HSE06 with spin–orbit coupling predicts that electrons in KH (Fm-3m) has a thermoelectric power (TEP) at 600 K with doping of 1e+18 per cubic centimetre of -626 μV/K, a thermoelectric power (TEP) at 600 K with doping of 1e+19 per cubic centimetre of -428 μV/K, a thermoelectric power (TEP) at 600 K with doping of 1e+20 per cubic centimetre of -236 μV/K and a thermoelectric power (TEP) at 600 K with doping of 1e+21 per cubic centimetre of -81 μV/K.
r2SCAN predicts that Ac3ZnFe2O9 (P-3m1) has an average spin moment ms per Fe site including the moments it induces of 4.48 Bohr magnetons.
HSE06 with spin–orbit coupling gives electrons in BaZn(CO3)F2 (P63/m) a thermoelectric power (TEP) at 900 K with doping of 1e+18 per cubic centimetre of -561 μV/K, a thermoelectric power (TEP) at 900 K with doping of 1e+19 per cubic centimetre of -364 μV/K, a thermoelectric power (TEP) at 900 K with doping of 1e+20 per cubic centimetre of -183 μV/K and a thermoelectric power (TEP) at 900 K with doping of 1e+21 per cubic centimetre of -84 μV/K.
r2SCAN predicts that a MgZn2-type BaMg2(10-10) slab (terminated by Ba2Mg over 2 Mg) has a surface energy per unit area of 0.48 J/m².
MACE-MPA-0 (machine-learned potential) gives SrPbHf2O6 (#44) (+2% uniaxial strain along [001], other dimensions held) an energy relative to the unstrained structure of 4.626 meV atom⁻¹ and a uniaxial stress σ (positive in tension) of 5.053 GPa.
r2SCAN gives Ag2Zn2Sn (#127) a ħω_p of 7.33 eV, a vF,rms of 11.0 ×10⁵ m/s, a figure of merit ρ0λ of 10.7 ×10⁻¹⁶ Ω m², a smallest principal plasma frequency of 7.26 eV, a largest intraband plasma frequency of 7.37 eV and an electrical resistivity times electron mean free path (ρ·λ) for transport along the best axis of 10.6 ×10⁻¹⁶ Ω m².
r2SCAN gives Nb6FeRu (#139) a shear modulus of 63.2 GPa, a Young modulus of 171 GPa, a Poisson ratio of 0.35, a ρ of 8.89 g/cc, a bulk modulus of elasticity of 191 GPa and a Ranganathan–Ostoja-Starzewski anisotropy index of 0.13.
PET-MAD-S 1.6 (machine-learned potential) gives TiAl (#141) a volume per atom of 16.4 Å³/atom.
r2SCAN gives LaNiRhGa (#160) a stiffness coefficient c11 of 145 GPa, a stiffness coefficient c12 of 53.1 GPa, a stiffness coefficient c13 of 63.3 GPa, a stiffness coefficient c33 of 126 GPa, a stiffness coefficient c44 of 18.2 GPa and a stiffness coefficient c14 of -4.4 GPa.
r2SCAN gives an Ag3Au3In(001) slab (#44) a surface energy per unit area of 0.71 J/m².
r2SCAN predicts that Zr6SnSi (Pm-3) has an average DOS within approximately ±0.4 eV of the Fermi level of 1.180 states/eV per atom, a highest zone-center phonon frequency of the computed cell of 237.1 cm^-1 and a mixing energy relative to Zr3Si and Zr3Sn in the Pm-3n structure of 16.36 meV atom⁻¹.
r2SCAN gives Zr3CoAl3Sn2 (#189) an avg. Im ε_inter for λ from 800 to 2500 nm of 26.
PBEsol gives Ti4Co7Ni (#10) (at 10 GPa) a lowest optical-branch frequency at the BZ center (negative for an imaginary mode) of -56.32 cm^-1.
r2SCAN gives La2YSbO7 (Imma) (remark: without LO-TO splitting) a highest phonon wavenumber at q = 0 (without LO–TO splitting) of 739 cm^-1.
r2SCAN+D3(BJ) predicts that dehydroxylated pyrophyllite (Al2Si4O11) (-0.75% uniaxial strain along [010]) has a volume per atom of 12.7 Å³/atom. Experimentally, unstrained Al2Si4O11 (P-1) has a volume of 13.06 Å³/atom (diffraction).
HSE06 gives α2-Ti3Al a ΔEf of -0.30 eV per atom. In experiments on it, the formation enthalpy is -96 kJ/mol, or -0.25 eV/atom.
HSE06 with spin–orbit coupling predicts that electron carriers in CaGa2SnO6 (#148) has a thermoelectric power (TEP) at 900 K with doping of 1e+18 per cubic centimetre of -508 μV/K, a thermoelectric power (TEP) at 900 K with doping of 1e+19 per cubic centimetre of -312 μV/K and a thermoelectric power (TEP) at 900 K with doping of 1e+20 per cubic centimetre of -136 μV/K.
r2SCAN+rVV10 predicts that CdBeTe2 (#8) (at 300 K) has an upper cut-off frequency enclosing 50% of the integrated spectral thermal conductivity κ(ω) for 100 nm grains of 47 cm^-1 and an upper cut-off frequency enclosing 90% of the integrated spectral thermal conductivity κ(ω) for 100 nm grains of 109 cm^-1.
r2SCAN+U gives Sr5Mn5O13 (#83) a MFP above which phonons contribute half of κL at 300 K from the Boltzmann transport equation with r²SCAN+U of 28.3 nm and a four-phonon contribution to the total scattering rate of heat-carrying phonons at 300 K (BTE, r2SCAN+U) of 6.9 %.
r2SCAN predicts that Cu2PtSi (Imm2) has a N(EF) including spin-orbit coupling of 0.38 per eV per atom and an E_coh with spin-orbit coupling of 4.65 eV per atom.
r2SCAN+rVV10 shifted to the HSE06 gap predicts that Cs4GeTe6 (P21/c) has a n(0) of 2.51, an ion-clamped dielectric constant of 6.33, a refractive index at 589 nm of 3.14, a zero-frequency electronic birefringence Δn(0) of 0.494, a birefringence Δn at 589 nm of 0.733 and a direct optical absorption onset E_onset at 1 μm⁻¹ of 1.74 eV.
r2SCAN gives NbPd2 (I4/mmm) (remark: metallic, and in good metals electrons carry most of the heat) a ratio of bulk modulus to shear modulus of 4.19, a longitudinal sound velocity vL of 5.09 km/s, a shear-wave speed cs of 2.16 km/s, a mean acoustic wave velocity of 2.45 km/s, a Debye temperature of 290 K and a minimum lattice thermal conductivity of 0.83 W/(m·K).
r2SCAN with spin–orbit coupling gives BiMgO3 (#146) (remark: The undoped crystal's own electrons and holes change the coefficient by 10 μV/K or more up to 10¹⁸ per cm³ at 900 K, and the second set's often at heavier doping and lower temperature too. Those values hang on the gap, and on giving electrons and holes the same relaxation time. r2SCAN usually makes a gap too narrow. HSE06 gives these bands a gap of 1.97 eV) an intrinsic a-axis thermopower at 900 K of -233 μV/K and a thermopower S (undoped, c direction, 900 K) of -300 μV/K.
r2SCAN gives BaPtAs2 (Cmcm) an average net Bader charge per Ba atom of 1.32 e, an average net Bader charge per Pt atom of -0.65 e and an average net Bader charge per As atom of -0.34 e.
r2SCAN+U gives CaFeP2O7 (#2) (at 300 K) a lattice thermal conductivity κL of 1.6 W/(m·K), a kL (no isotope scattering) of 1.6 W/(m·K), a phonon thermal conductivity for a grain size of 100 nm of 1.5 W/(m·K), a phonon thermal diffusivity Dph of 0.68 mm²/s, a CV per unit volume of 2.38 MJ/(m³ K) and a mode-heat-capacity-weighted average anharmonic linewidth as a percentage of frequency of 4.6.
r2SCAN+rVV10 predicts that TlCuHfSe3 (#62) has a theoretical electronic band gap of 0.68 eV.
r2SCANh gives Mn4GeSe2 (#139) a largest site-resolved magnetic moment of 4.24 Bohr magnetons and a saturation magnetisation μ_0M_s of 0.00 T.
r2SCAN gives BaEu (#129) a number of electrons outside the atoms per formula unit of 0.03.
r2SCAN+U predicts that KMnHP3O10 (#15) has a separation of the two highest valence bands in the VBM spin channel of 0.10 eV.
PBEsol+DMFT predicts that V4AgAuS8 (#8) has a largest paramagnetic-state d-shell local moment at long times of 0.471 Bohr magnetons, an instantaneous d-shell moment (maximum over sites) of 1.848 Bohr magnetons and a QP mass enhancement of 1.538.
r2SCAN predicts that Zr15NbO32 (#23) has a shear modulus of 67 GPa and a Young modulus of 179 GPa.
HSE06 gives NaSr2OsO6 (P-1) a theoretical electronic band gap of 0.75 eV.